With PBE, we obtain for the cesium silver tantalum sulfide Cs$_2$AgTaS$_4$ [Fddd] a volume of 34.2 Å³ per atom. Experimentally, it has a volume of 32.40 Å³/atom (diffraction).
With r2SCAN, we obtain for ZnTe:As (10% CdTe, [As] = 10^20.2 cm⁻³, growth temperature 1000 °C, anion share 0.25) a log10 hole carrier concentration (cm-3) of 20.20 and a log10 of the compensating charge concentration in cm⁻³ of 16.36.
With r2SCAN, we obtain for the magnesium beryllium oxide MgBe$_4$O$_5$ [Cmc2$_1$] an elastic shear modulus of 120 GPa and a Young's modulus of 299 GPa.
With PBE0@PBE, we obtain for NaLiPNbS$_6$ [R3] a calculated E$_g$^dir of 2.616 eV.
With PET-OMAD-S (machine-learned potential), we obtain for AgNi$_2$Sn intermetallic [Fm-3m] a volume of 14.0 Å³ per atom.
With r2SCAN, we obtain for ScRh$_2$Al intermetallic [R-3m] a magnetic moment per atom of 0.00 Bohr magnetons per atom.
With HSE06, we obtain for langbeinite sulfate of potash magnesia a calculated smallest direct gap of 7.75 eV.
Calculations on MnGaAl [P4/mmm] with r2SCAN yield a ΔE$_f$ of -0.15 eV atom⁻¹.